First-principles data

CaLaY2Te4 (calcium lanthanum yttrium telluride) (space group P2/m)
functional: r2SCAN+rVV10
bulk modulus B: 59 GPa

TbPdIn (space group P-62m)
functional: r²SCAN
bulk modulus B: 96 GPa

Ti2Zr4B3C (space group C2)
functional: GGA-PBEsol
bulk modulus B: 145 GPa

FeV2N3 (iron vanadium nitride) (space group P-6m2)
functional: GGA-PBEsol
bulk modulus B: 308 GPa

Cu4MnS5 (copper manganese sulfide) (space group I-4)
functional: r²SCAN
bulk modulus B: 80 GPa

Rb2SrBe2H8 (rubidium strontium beryllium hydride) (space group R-3m)
functional: r²SCAN
bulk modulus B: 25 GPa

KCuNiF6 (space group F-43m)
functional: r2SCAN+U
bulk modulus B: 97 GPa

RhCu7 (space group Fm-3m)
functional: PET-OMat-S (machine-learned potential)
bulk modulus B: 155 GPa

intermetallic Y2Pt4AgGa3 (space group P-4m2)
functional: r²SCAN
bulk modulus B: 136 GPa

intermetallic Y2Hf2Ni3 (space group R-3m)
functional: SevenNet-0 (machine-learned potential)
bulk modulus B: 78 GPa

intermetallic Tb3Co3Ga (space group Cmcm)
functional: r²SCAN
bulk modulus B: 83 GPa

SrY2Te4 (space group P2/m)
functional: r2SCAN+rVV10
bulk modulus B: 35 GPa

LaMgRu2Ge2 (space group P4mm)
functional: r²SCAN
bulk modulus B: 92 GPa

tellurohauchecornite (BiNi9TeS8)
functional: r²SCAN
bulk modulus B: 95 GPa

TiNbW2C3 (titanium niobium tungsten carbide) (space group P2/m), superlattice with a 2 + 2 repeat
functional: PET-MAD-S 1.6 (machine-learned potential)
bulk modulus B: 265 GPa

Sc3Ti5N5 (scandium titanium nitride) (space group C2/m)
functional: r²SCAN
bulk modulus B: 181 GPa

CuFeCrS4 (copper iron chromium sulfide) (space group P4122)
functional: r²SCAN
bulk modulus B: 95 GPa

braunite Mn7SiO12
functional: BLYP
bulk modulus B: 158 GPa

K2FeC4O4 (space group Fddd)
functional: r²SCAN
bulk modulus B: 23 GPa

cubic perovskite BaNbO3 (space group Pm-3m)
functional: r2SCAN+rVV10
bulk modulus B: 190 GPa

Sc2GaGe (scandium gallium germanide) (space group P21/m)
functional: r²SCAN
bulk modulus B: 91 GPa

LaAgNb2O7 (lanthanum silver niobium oxide) (space group I-4m2)
functional: r²SCAN
bulk modulus B: 109 GPa

intermetallic CuPt3 (space group Pmmm)
functional: PET-OMAD-S (machine-learned potential)
bulk modulus B: 239 GPa

Ba2Sr2SnS5 (space group P1), P1 order with 56% unlike pairs
functional: PET-OMat-S (machine-learned potential)
bulk modulus B: 37 GPa

K5NCl2 (space group R-3m)
functional: GGA-PBEsol
bulk modulus B: 15 GPa

Sr2AgCu (space group R3m)
functional: GGA-PBEsol
bulk modulus B: 24 GPa

intermetallic Ba2CaPd3Bi4 (space group P-4m2)
functional: r2SCAN+rVV10
bulk modulus B: 58 GPa

intermetallic LiSrAl2 (space group Cmcm)
functional: r2SCAN+rVV10
bulk modulus B: 35 GPa

Sr2RhPdAl6 (space group R-3m)
functional: r²SCAN
bulk modulus B: 78 GPa

fluorite-type PbF2
functional: r²SCAN
bulk modulus B: 77 GPa
experimental value: bulk modulus 63 GPa (at 296 K, from adiabatic elastic data)

intermetallic ScHfNi2Al4 (space group Amm2)
functional: r²SCAN
bulk modulus B: 130 GPa

Cs2Se5 (space group C2/m)
functional: PET-OMAD-S (machine-learned potential)
bulk modulus B: 12 GPa